How well do first-principles methods describe TlCu2Se2 (I4/mmm)?

Formation energy. Calculations give -0.312 eV/atom with r2SCAN+rVV10, -0.25 eV/atom with PET-OMat-S (machine-learned potential), -0.252 eV/atom with PW91, -0.236 eV/atom with PET-OMAD-S (machine-learned potential), -0.317 eV/atom with PET-MAD-S 1.6 (machine-learned potential), -0.239 eV/atom with DFT-PBEsol, -0.318 eV/atom with DFT-r2SCAN, -0.305 eV/atom with HSEsol, -0.218 eV/atom with DFT (LDA), -0.248 eV/atom with DFT-PBE and -0.195 eV/atom with vdW-DF-cx. In the lab it is -118.6 kJ/mol, or -0.2459 eV/atom (formation enthalpy, 298 K, EMF of cells with a Cu+ solid electrolyte).

Entropy at 300 K. Calculations give 227.5 J/(K mol TlCu2Se2) with DFT-PBEsol. Measurements give 216.2 J/(mol K) (standard entropy, 298 K, EMF of cells with a Cu+ solid electrolyte).

Lattice constant c. Calculations give 14.13 Å with DFT-PBEsol and 14.3 Å with DFT-r2SCAN. Experiment gives 14.038 Å, 14.041 Å (300 K, powder X-ray diffraction) and 14.03 Å (single crystal, single-crystal X-ray diffraction).